First-principles data

Crystal & Space group & Case & Theory & Remark & Result & lab value \\
\hline
TiNbIn₂ & P4/mmm & - & r2SCAN & - & plasma frequency ω_p 3.66 eV; root mean square (RMS) electron velocity on the Fermi surface 4.47 ×10⁵ m/s; bulk resistivity × electron mean free path 17.5 ×10⁻¹⁶ Ω m²; lowest free-carrier plasma energy 3.30 eV; largest principal plasma frequency 3.83 eV; resistivity × MFP along the best axis 16.1 ×10⁻¹⁶ Ω m² & - \\
zinc-blende cadmium selenide & - & - & vdW-DF2 & - & compression modulus 38 GPa & CdSe (P63mc): bulk modulus = 53.4 GPa \\
Ca₂TiMoO₆ & P-1 & - & r²SCAN+U & - & first-order pressure coefficient of the electronic gap -5.1 meV/GPa; calculated band gap volume deformation potential 0.94 eV; calculated dE_g^dir/d ln V 0.38 eV; logarithmic volume derivative of the magnetic moment 0.18; bulk modulus (K) 185 GPa & - \\
NaTl2CrBr6 & P21/c & - & r²SCAN+U+rVV10 & - & magnetisation μ_0M 0.12 T & - \\
Lu2Te4O11 & C2/c & - & r2SCAN & - & electric field gradient V_zz at Lu 9.82 ×10²¹ V/m²; EFG asymmetry parameter η at the Lu site 0.73; magnitude of the Lu quadrupole coupling constant 829 MHz; highest nuclear quadrupole resonance frequency of lutetium 168 MHz & - \\
MgCdZn2 & I4/mmm & - & r2SCAN & - & crystallographic density D_x 6.311 g/cm³; nearest-neighbor distance averaged over all atoms 2.895 Å; unit cell dimension a 4.204 Å; unit cell dimension c 7.962 Å; average of the 12 shortest interatomic distances from the Cd site 2.921 Å & - \\
MoPt₂Ag & P4/mmm & - & PBEsol & - & lowest optical-branch frequency at the BZ center (negative for an imaginary mode) 92.52 cm⁻¹ & - \\
ScPd₅ & P6/mmm & - & r2SCAN & - & modulus of rigidity (G) 52 GPa; Young's modulus 140 GPa & - \\
perovskite EuNiO₃ & Pnma & - & r²SCAN+U & - & logarithmic volume derivative of the magnetic moment 0.36; bulk modulus (K) 172 GPa & bulk modulus = 195 GPa (distorted perovskite, refined as orthorhombic Pbnm, 8 K, synchrotron powder XRD) \\
beta-NaFeO2-type magnesium silicon nitride & - & N_Si & r²SCAN with HSE06 band edges & - & 0–0 transition energy for hole capture starting from charge state -1 2.86 eV; reorganization energy for hole capture by the q = -1 defect 1.01 eV; average phonon energy for hole capture in charge state -1 67 meV; S (Huang–Rhys, lower bound) for h⁺ capture at q = -1 14.9; classical nonradiative hole-trapping barrier (defect charge -1 before capture) 0.85 eV; peak emission energy E_em for hole capture at charge -1 (if radiative) 1.85 eV & - \\
Ta2Ru & P-3m1 & - & r2SCAN & - & cell volume per atom 16 Å^3/atom & - \\
NaBC₄O₈ (sodium bis(oxalato)borate) & Cmcm & - & r2SCAN & - & mean Bader atomic volume of sodium 9.3 Å3; mean Bader atomic volume of boron 1.2 Å3; mean Bader atomic volume of carbon 4.2 Å3; mean Bader atomic volume of oxygen 16.3 Å3 & - \\
MgFe2O4 & Imma & - & r2SCAN & in the model cell's axes, which needn't be the real crystal's & single-crystal elastic constant C11 304 GPa; single-crystal elastic constant C13 135 GPa; single-crystal elastic constant C33 272 GPa; single-crystal elastic constant C44 99.3 GPa; single-crystal elastic constant C66 63.7 GPa & - \\
LaRhAgGa2 & P4/nmm & - & r2SCAN & - & bare Drude plasma energy 4.38 eV; minimum Drude plasma frequency over polarization directions 3.91 eV; lowest plasmon excitation energy 12.60 eV; localised surface plasmon Q factor (−ε_1/ε_2) for 633 nm light 0.44; absorptance averaged over the solar spectrum in the opaque limit 38 %; luminous transmittance of a 10 nm thick film 30 % & - \\
ZnTi2Sn2O7 & C2/c & - & r²SCAN+rVV10 & - & Sn 5p orbital occupancy per atom 1.1; barycentre of the filled part of the Sn 5p band referenced to the valence band edge E_v -2.67 eV; O 2p orbital occupancy per atom 5.0; barycentre of the filled part of the O 2p band referenced to the valence band edge E_v -2.93 eV & - \\
TmY₂N₃ & P-3m1 & - & r2SCAN & 4f levels left out & distance to the convex hull 5 meV per atom; crystallographic density D_x 7.51 g/cm³ & - \\
Ga₄AlN₂As₃ & R3m & - & PBEsol & - & cell volume per atom 18 Å^3/atom & - \\
Zr₂MnIr₃ & R-3m & - & r2SCAN & - & net magnetic moment μ 0.0 μ_B/atom & - \\
huntite (CaMg₃(CO₃)₄) & - & V_C⁰, Wyckoff 9e, x = 0.46, y = 0, z = 0.5, carbon-rich growth conditions & r2SCAN & - & ΔM_tot 0.0 μB & - \\
NiGaF₆ & R-3 & - & r²SCAN+U & - & distance to the convex hull 31 meV per atom; crystallographic density D_x 4.42 g/cm³ & - \\
PuAlSiH & P-6m2 & - & r2SCAN & - & mean Bader charge on plutonium atoms 1.26 e; mean Bader charge on aluminum atoms 1.79 e; mean Bader charge on silicon atoms -2.30 e; mean Bader charge on hydrogen atoms -0.75 e & - \\
MgHfRhIr & F-43m & - & r2SCAN & - & compression modulus 187 GPa & - \\
Ag2S2O7 & P-1 & (001) surface, ending in O over Ag, from the bulk band edges & r2SCAN & - & surface IP 6.7 eV & - \\
Si₄N₂O₅ glass & - & Ta_Si & HSE06 & this method missed its lab check in oxides; a learned potential made the glass; HSE06 spreads holes too much in silica & standard deviation over sites of the vertical charge transition level above the VBM, charge +1 to 0 0.35 eV; standard deviation over sites of the vertical charge transition level above the VBM, charge 0 to +1 0.32 eV; standard deviation over sites of the vertical charge transition level above the VBM, charge -1 to 0 0.92 eV & - \\